Formula & Space group & System & Functional & Remark & Result & measured \\
\hline
CaY$_{4}$Si$_{3}$O$_{13}$ & P6$_{3}$, no. 173 & - & r2SCAN shifted to the HSE06 gap & - & index of refraction at 589 nm for light polarized perpendicular to the c-axis 1.83; index of refraction for c-polarized light (589 nm) 1.82 & CaY4Si3O13 (P63/m): refractive index = 1.831 (single crystal, in the basal plane, 300 K, Nd-doped), refractive index = 1.816 (single crystal, along c, 300 K, Nd-doped) \\
AuFeNNi$_2$ & P4/mmm & - & r2SCAN meta-GGA & - & mean Bader effective charge Q$_{B}$ of Fe 1.02 e; mean Bader effective charge Q$_{B}$ of Ni 0.50 e; mean Bader effective charge Q$_{B}$ of Au -0.68 e; mean Bader effective charge Q$_{B}$ of N -1.33 e & - \\
Y$_{3}$NiZn$_{2}$Al$_{3}$ (10$\bar{1}$0) & P$\bar{6}$2m, no. 189 & 18.0 Å film & HSE06 hybrid DFT & doubtful: it includes the strain energy of another functional's geometry & surface formation energy 1.33 J m⁻² & - \\
K$_{2}$Te$_{3}$ & Pnma, no. 62 & Br$_{\mathrm{Te}}$, site 4c at 0.24 0.25 0.79, in the growth that favours it most & r2SCAN+rVV10 with HSE06 band edges & - & E$_{f}$(q = +1, E$_{F}$ = E$_{VBM}$) 0.44 eV; E$_{f}$(q = -1, E$_{F}$ = E$_{VBM}$) 1.76 eV & - \\
cubic GaP(110)/antifluorite K$_{2}$S(110) junction & - & - & r2SCAN+rVV10 & - & ideal work of separation (W$_{sep}$) 0.68 J m⁻²; minimum interfacial distance 2.34 Å; interface dipole 2.82 eV & - \\
LaNi$_{3}$Al$_{2}$ & P6/mmm, no. 191 & - & r2SCAN meta-GGA & - & number of electrons in occupied 5d states per La atom 2.4; mean energy of the filled lanthanum 5d states measured from the Fermi level -2.69 eV; number of electrons in occupied 4f states per La atom 0.2; mean energy of the filled lanthanum 4f states measured from the Fermi level -1.96 eV; number of electrons in occupied 3d states per Ni atom 8.9; mean energy of the filled nickel 3d states measured from the Fermi level -2.11 eV & - \\
Co$_{2}$Sn$_{2}$Ge & P$\bar{3}$m1, no. 164 & - & SevenNet-0 (machine-learned potential) & doubtful: it relaxed to a cell whose proportions differ from the given one's by over 8%; without LO-TO splitting & highest phonon wavenumber at q = 0 (without LO–TO splitting) 190 cm^-1 & - \\
Y$_{6}$Ir$_{2}$In & Immm, no. 71 & - & r2SCAN meta-GGA & - & calculated band gap including spin-orbit coupling 0.00 eV & - \\
Cs$_{2}$PuI$_{5}$Cl & I4mm, no. 107 & - & r2SCAN+rVV10 & - & calculated bandgap energy 0.58 eV & - \\
Ta3Nb3As3Sb2P & C2 & at 4 GPa & r2SCAN meta-GGA & without LO-TO splitting & highest phonon wavenumber at q = 0 (without LO–TO splitting) 362 cm^-1 & - \\
CeCuOS & P4/nmm, no. 129 & - & r2SCAN meta-GGA & - & bulk modulus 88 GPa & - \\
Ge$_{3}$Pb$_{4}$C$_{3}$ & R3m, no. 160 & - & MS2 & doubtful: it includes the strain energy of another functional's geometry & formation energy 0.73 eV per atom & - \\
ordered TlBr$_{0.4}$Cl$_{0.6}$ & C2/m, no. 12 & - & r2SCAN+rVV10 & - & electron effective mass along an axis tilted 22 degrees from [101] 0.30 m0; electron effective mass along an axis tilted 2 degrees from [10$\bar{1}$] 0.34 m0; electron effective mass along b 0.36 m0 & - \\
Y$_{5}$ZnAl$_{4}$ & P4/mmm, no. 123 & - & r2SCAN meta-GGA & - & Y–Zn nearest-neighbor distance 3.08 Å; Y–Al nearest-neighbor distance 3.12 Å & - \\
glassy Al$_{2}$SiO$_{5}$ & - & In$_{\mathrm{Al}}$ & HSE06 hybrid DFT & this method failed its lab check; a learned potential made the glass; HSE06 spreads holes too much in silica & CTL standard deviation across sites, (0/-1), relative to E$_{VBM}$ 0.67 eV; CTL standard deviation across sites, (-1/-2), relative to E$_{VBM}$ 0.50 eV; CTL standard deviation across sites, (0/-2), relative to E$_{VBM}$ 0.49 eV & - \\
kamiokite (Fe$_{2}$Mo$_{3}$O$_{8}$) & - & on the r2SCAN+U structure & PBE0 & - & calculated bandgap energy 2.73 eV & band gap = 1.0 eV (polar hexagonal A2Mo3O8 (kamiokite type), single crystal, optical transmittance) \\
TaNb$_{2}$Ga$_{2}$ & P4/mbm, no. 127 & - & r2SCAN meta-GGA & - & abs. cross section per particle volume (small sphere in water, 400–700 nm) 12 μm²/μm³; abs. cross section per particle volume (small sphere in water, 700–1350 nm) 5.3 μm²/μm³ & - \\
AcRh2Al5 & Immm & - & r2SCAN meta-GGA & - & mean Bader effective charge Q$_{B}$ of Ac 1.63 e; mean Bader effective charge Q$_{B}$ of Rh -4.00 e; mean Bader effective charge Q$_{B}$ of Al 1.27 e & - \\
Ca$_{5}$MgTe$_{6}$ & C2/m, no. 12 & v$_{\mathrm{Te}}$, site 4i at 0.26 0 0.74 & r2SCAN+rVV10 with HSE06 band edges & further charges may be stable & (+/2+) charge transition level above the VBM 1.26 eV; (+/2+) charge transition level below the CBM 1.12 eV; (0/+) charge transition level above the VBM 1.72 eV; (0/+) charge transition level below the CBM 0.65 eV & - \\
Hf$_{2}$N$_{2}$Se & P6$_{3}$/mmc, no. 194 & - & HSE06 hybrid DFT & - & calculated lowest direct band-gap energy E$_{dir}$ 2.834 eV & - \\
Mn$_{3}$Co$_{4}$Ga & I4/mmm, no. 139 & - & r2SCAN meta-GGA & - & formation energy -0.16 eV per atom & - \\
BaGaAl$_{3}$ & I4mm, no. 107 & - & r2SCAN meta-GGA & - & Ba 5d PDOS at E$_{F}$ (states/eV/Ba atom) 0.24; Ga 4s PDOS at E$_{F}$ (states/eV/Ga atom) 0.025; Ga 4p PDOS at E$_{F}$ (states/eV/Ga atom) 0.19; Al 3p PDOS at E$_{F}$ (states/eV/Al atom) 0.17 & - \\
Tm5NiPb3 & P63/mcm & - & r2SCAN meta-GGA & - & mean Bader atomic volume of thulium 18.0 Å³; mean Bader atomic volume of nickel 22.8 Å³; mean Bader atomic volume of lead 39.0 Å³ & - \\
CuPS3 & P42/mnm & - & HSE06 hybrid DFT & - & calculated bandgap energy 2.19 eV & band gap = 2.2 eV (298 K, UV-vis diffuse reflectance) \\
K6Si2O7 & P21/c & electrons & HSE06+SOC & - & thermopower S with 1e+18 carriers/cm³ at 600 K -490 μV/K; thermopower S with 1e+19 carriers/cm³ at 600 K -294 μV/K; thermopower S with 1e+20 carriers/cm³ at 600 K -120 μV/K & - \\
CaNi(CO$_{3}$)$_{2}$ & R$\bar{3}$, no. 148 & - & r2SCAN+U & - & formation energy -2.01 eV per atom & - \\
rock salt CaS & - & H$_{\mathrm{i}}$ & r2SCAN with HSE06 band edges & - & E$_{ZPL}$ (hole capture, initial charge -1) 1.80 eV; structural relaxation energy after a defect of charge -1 captures a hole 0.83 eV; average phonon energy for hole capture in charge state -1 31 meV; lower bound on the electron–phonon coupling strength (Huang–Rhys S) for hole capture at defect charge -1 27.1; classical barrier for nonradiative hole capture in charge state -1 0.28 eV; emission peak energy for radiative hole capture in charge state -1 0.97 eV & - \\
ZrPtGe$_{2}$ & P4/nmm, no. 129 & at 8 GPa & r2SCAN meta-GGA & - & volume strain ε$_{V}$ -5.070 % & - \\
W$_{5}$AlN$_{6}$ & P3m1, no. 156 & - & PET-OMat-S (machine-learned potential) & - & bulk modulus 277 GPa & - \\
SrLi$_{2}$O$_{2}$ & I4$_{1}$/amd, no. 141 & - & vdW-DF-C09 & - & conduction-band effective mass 0.42 m0 & - \\
Hf$_{2}$Ir$_{3}$In$_{2}$ & R$\bar{3}$m, no. 166 & - & r2SCAN meta-GGA & - & ρλ product along the least favorable axis 25.5 ×10⁻¹⁶ Ω m² & - \\
La$_{7}$VO$_{7}$Se$_{5}$ & Cmcm, no. 63 & - & r2SCAN meta-GGA & - & E$_{hull}$ 0.0 meV atom⁻¹; cohesive energy of the solid 6.35 eV per atom; ρ 6.08 g/cm3 & - \\